KNa2AsS4 (space group I-42m) / r2SCANh / volume: 25.9 Å³ per atom
LaRh2PdB (space group P4/mmm) / r2SCAN / volume: 15.8 Å³ per atom
CaPd4Zn2 (space group Fmmm) / r2SCAN / volume: 16.6 Å³ per atom
CsH2AsO3S (space group Cm) / r2SCAN / volume: 18.0 Å³ per atom
bismuth telluride chloride (space group P63mc) / revPBE+D3 / volume: 31.7 Å³ per atom
BiMnRhSe4 (space group Pnma) / r2SCAN+rVV10 / volume: 22.0 Å³ per atom
BaAu2 (space group P6/mmm) / optB86b-vdW / volume: 27.7 Å³ per atom; vs lab value: volume 27.44 Å³/atom (diffraction)
copper aluminum sulfide (space group P3m1) / r2SCAN+rVV10 / volume: 16.3 Å³ per atom; vs lab value: CuAlS2 (I-42d): volume 18.57 Å³/atom (diffraction)
Ba2Au3Ga (space group Pmm2) / PBEsol / volume: 27.0 Å³ per atom
FeCo6Ni (space group Amm2) / r2SCAN / volume: 10.8 Å³ per atom
SrAlSiH (space group P3m1) / r2SCAN / volume: 19.1 Å³ per atom
Ca4Ga2Ge5 (space group P2/m) / r2SCAN / volume: 23.0 Å³ per atom
SrMgOTe (space group P63mc) / r2SCAN+D3(BJ)-ATM / volume: 24.4 Å³ per atom
rock salt magnesium sulphide / r2SCAN / volume: 17.5 Å³ per atom; vs lab value: volume 17.61 Å³/atom (diffraction)
CaZrHf2O7 (space group C2) / PBEsol / volume: 15.2 Å³ per atom
indium(III) phosphate (space group F-43m) / PBEsol / volume: 22.4 Å³ per atom; vs lab value: InPO4 (Cmcm): volume 11.75 Å³/atom (diffraction)